DFT results

r²SCAN+rVV10 run on NiC₆N₂H₄Br₂ (Pmc2₁) finished: nearest neighbours (C–H) = 1.08 Å, nearest neighbours (C–N) = 1.15 Å, nearest neighbours (C–C) = 1.38 Å, nearest neighbours (Ni–N) = 1.97 Å, nearest neighbours (Ni–Br) = 2.56 Å
DFT-r2SCAN run on Rh2Si (Fm-3m) finished: wavelength (dip in reflectance) = 520 nm, reflectance (dip in reflectance) = 52 %
optB86b-vdW run on CrBr₃ (R3̄) finished: spin moment of Cr = 2.80 μB; vs experiment: ordered moment = 2.74 μB (rhombohedral layered, for Cr, 6 K, neutron powder diffraction)
DFT-r2SCAN run on Ni₄InSb (Cmcm) finished: elastic constant (C11) = 222 GPa, elastic constant (C12) = 118 GPa, elastic constant (C13) = 117 GPa, elastic constant (C22) = 247 GPa, elastic constant (C23) = 85.5 GPa, elastic constant (C33) = 281 GPa